crystal	symmetry	system	method	remark	result	measured
Al3Ga4InP8	R3m	-	PET-OMat-S (machine-learned potential)	-	directionally averaged lattice thermal conductivity κL at 300 K 28.84 W/(m K); in-plane (⊥ c) lattice thermal conductivity at 300 K 36.24 W/(m K); c-axis phonon thermal conductivity κph at T = 300 K 14.04 W/(m K); directionally averaged lattice thermal conductivity at 300 K without isotope scattering 29.56 W/(m K)	-
Cd5OTe4	I-4m2	pressurized to 1 GPa	PBEsol	-	computed band gap Eg 0.4 eV	-
InGaAs2(110)–Zn interface	-	-	r2SCAN with HSE06 band edges	this method failed a lab check: a barrier's change between two contacts on one III–V crystal; this method failed a lab check: a barrier's change between two nitrides or other such compounds on Si or Ge	barrier height ΦBn 0.0728 eV; barrier height ΦBp 0.446 eV	-
ZrS2	I4/m	-	r2SCAN+rVV10	-	average volume per atom 27 Å³ per atom	-
ordered Sc0.125Al0.875N	Cm	Mg(Sc) defect	DD-RSH-CAM	further charges may be stable	zero-phonon line (ZPL) for electron capture at q = 0 4.54 eV; dFC (electron capture, initial charge state 0) 0.89 eV; mean phonon energy of the q → q − 1 electron-capture transition with q = 0 74 meV; lower limit on the Huang–Rhys factor for electron capture by a center of charge 0 12.1; classical electron capture barrier for charge state 0 3.74 eV; emission peak energy for radiative electron capture in charge state 0 3.65 eV	-
SrGeWO6	P312	holes	r2SCAN + spin-orbit coupling	The holes are so heavy that they may hop rather than move in bands, which the calculation assumes	thermoelectric power at 900 K and a carrier density of 1e+18 cm⁻³ 907 uV/K; thermoelectric power at 900 K and a carrier density of 1e+19 cm⁻³ 709 uV/K; thermoelectric power at 900 K and a carrier density of 1e+20 cm⁻³ 510 uV/K; thermoelectric power at 900 K and a carrier density of 1e+21 cm⁻³ 313 uV/K	-
CoTi2	I4/mmm	-	rev-vdW-DF2	-	frequency of the lowest Γ-point optical mode (negative values denote imaginary frequencies) 184.9 1/cm	-
InGaPSb	R3m	-	r2SCAN	-	lattice parameter a 4.249 Å; c 41.97 Å; crystal density 5.120 g/cm³; ⟨dNN⟩ 2.536 Å	-
C8H4N8Tl2	C2/c	-	r2SCAN+rVV10	-	density-of-states mass of conduction electrons 5.3 m_e; effective conduction band density of states (300 K) 3.1e+20 per cm³; energy separation between the two lowest conduction bands 0.00 eV; hole effective mass mh* 4.6 m_e; m*_DOS,h 7.0 m_e; valence band effective density of states Nv at 300 K 4.6e+20 per cm³	-
antiperovskite SnCa3O	-	(111) plane strained biaxially by -0.75%	HSE06	-	lattice parameter a 4.807 Å; crystal density 3.810 g/cm³; ⟨dNN⟩ 2.601 Å; minimum distance from Sn to its nearest neighbors 3.388 Å; distance from Sn to its farthest first-shell neighbor 3.411 Å; perpendicular strain ε⊥ along the (111) normal 0.246 %	unstrained SnCa3O (cubic antiperovskite, Pm-3m): a = 4.83 Å
Fe4YGd3O12	Pm	-	r2SCAN+U	-	average volume per atom 11 Å³ per atom	-
Mn2N	P63/mmc	pressurized to 4 GPa	PBEsol+DMFT	-	largest persistent d-electron local moment in the paramagnet 0.365 Bohr magnetons; largest instantaneous d-shell magnetic moment 2.019 Bohr magnetons; quasiparticle mass enhancement 1/Z 1.494	-
PdAgO3	Cmmm	-	r2SCANh	-	crystal density 7.50 g/cm³; signed distance to the hull of all other phases (positive above) 71 meV per atom	-
glassy 33.3In2O3-66.7ZnO (mol%)	-	-	r2SCAN+rVV10	a learned potential made the glass	volumetric mass density 6.39 g/cm³	-
ordered Hf0.75Zr0.25O2	P-1	hole-type charge carriers	r2SCAN + spin-orbit coupling	-	thermoelectric power at 300 K and a carrier density of 1e+18 cm⁻³ 683 uV/K; thermoelectric power at 300 K and a carrier density of 1e+19 cm⁻³ 486 uV/K; thermoelectric power at 300 K and a carrier density of 1e+20 cm⁻³ 291 uV/K; thermoelectric power at 300 K and a carrier density of 1e+21 cm⁻³ 113 uV/K	-
Ga2LaSi2	P-3m1	cell parameters taken from LaAl2Si2	r2SCAN	-	D(E) averaged from about 0.2 eV below to about 0.2 eV above EF 0.439 states/eV per atom	-